DFT results

compound & symmetry & method & result & measured \\
\hline
strontium chromate(VI) (SrCrO4) & Cmcm & DFT-r2SCAN & V_zz(Sr) -2.92 ×10²¹ V/m²; quadrupole asymmetry parameter for strontium 0.61; magnitude of e²qQ/h at the Sr site 21.6 MHz; highest nuclear quadrupole resonance frequency of strontium 3.48 MHz; V_zz(Cr) -0.71 ×10²¹ V/m²; quadrupole asymmetry parameter for chromium 0.42 & SrCrO4 (P21/c): field gradient asymmetry 0.33 (for Sr, by nuclear magnetic resonance), quadrupole coupling 35 MHz (for Sr, for ⁸⁷Sr, by nuclear magnetic resonance) \\
RaICl & Pnma & r2SCAN+rVV10 & V_zz(Cl) 0.85 ×10²¹ V/m²; quadrupole asymmetry parameter for chlorine 0.01; magnitude of e²qQ/h at the Cl site 1.68 MHz; highest nuclear quadrupole resonance frequency of chlorine 0.842 MHz & - \\
Cs2UCl4F2 & P-1 & r2SCAN+U & V_zz(Cs) 3.45 ×10²¹ V/m²; quadrupole asymmetry parameter for cesium 0.45; magnitude of e²qQ/h at the Cs site 0.286 MHz; highest nuclear quadrupole resonance frequency of cesium 0.060 MHz; V_zz(F) 2.28 ×10²¹ V/m²; quadrupole asymmetry parameter for fluorine 0.43 & - \\
monoclinic iron(III) arsenate & - & r2SCAN+U & V_zz(Fe) 2.66 ×10²¹ V/m²; quadrupole asymmetry parameter for iron 0.73; V_zz(As) 4.89 ×10²¹ V/m²; quadrupole asymmetry parameter for arsenic 0.54; magnitude of e²qQ/h at the As site 36.8 MHz; highest nuclear quadrupole resonance frequency of arsenic 19.2 MHz & - \\
W3MoTe2Se6 & P-6m2 & r2SCAN+rVV10 & V_zz(Mo) -2.95 ×10²¹ V/m²; quadrupole asymmetry parameter for molybdenum 0.00; magnitude of e²qQ/h at the Mo site 1.57 MHz; highest nuclear quadrupole resonance frequency of molybdenum 0.471 MHz; V_zz(Te) -19.4 ×10²¹ V/m²; quadrupole asymmetry parameter for tellurium 0.00 & - \\
BaLa2Pt9 & R-3m & DFT-r2SCAN & V_zz(Ba) 17.8 ×10²¹ V/m²; quadrupole asymmetry parameter for barium 0.00; magnitude of e²qQ/h at the Ba site 102 MHz; highest nuclear quadrupole resonance frequency of barium 50.9 MHz; V_zz(La) 3.24 ×10²¹ V/m²; quadrupole asymmetry parameter for lanthanum 0.00 & - \\
C8H6S2 & P2_1/c & r2SCAN+rVV10 & V_zz(S) 16.5 ×10²¹ V/m²; quadrupole asymmetry parameter for sulfur 0.53; magnitude of e²qQ/h at the S site 27.6 MHz; highest nuclear quadrupole resonance frequency of sulfur 14.4 MHz & - \\
Cu2Pt3O8 & C2/m & r2SCAN+U & V_zz(Cu) -24.0 ×10²¹ V/m²; quadrupole asymmetry parameter for copper 0.09; magnitude of e²qQ/h at the Cu site 128 MHz; highest nuclear quadrupole resonance frequency of copper 64.0 MHz & - \\
Zr3FeAl3Sn2 & P-62m & DFT-r2SCAN & V_zz(Zr) -3.43 ×10²¹ V/m²; quadrupole asymmetry parameter for zirconium 0.12; magnitude of e²qQ/h at the Zr site 14.6 MHz; highest nuclear quadrupole resonance frequency of zirconium 4.36 MHz; V_zz(Fe) 2.22 ×10²¹ V/m²; quadrupole asymmetry parameter for iron 0.00 & - \\
TlMnZrS3 & Cmcm & DFT-r2SCAN & V_zz(Tl) -4.93 ×10²¹ V/m²; quadrupole asymmetry parameter for thallium 0.17; V_zz(Mn) -4.81 ×10²¹ V/m²; quadrupole asymmetry parameter for manganese 0.09; magnitude of e²qQ/h at the Mn site 38.4 MHz; highest nuclear quadrupole resonance frequency of manganese 11.5 MHz & - \\
K4Ce3MnSe8 & R-3m & r2SCAN+rVV10 & V_zz(Mn) 0.59 ×10²¹ V/m²; quadrupole asymmetry parameter for manganese 0.00; magnitude of e²qQ/h at the Mn site 4.72 MHz; highest nuclear quadrupole resonance frequency of manganese 1.42 MHz & - \\
Ca3Co2O7 & Cmc2_1 & r2SCAN+U & V_zz(Co) -12.5 ×10²¹ V/m²; quadrupole asymmetry parameter for cobalt 0.46; magnitude of e²qQ/h at the Co site 126 MHz; highest nuclear quadrupole resonance frequency of cobalt 26.5 MHz & - \\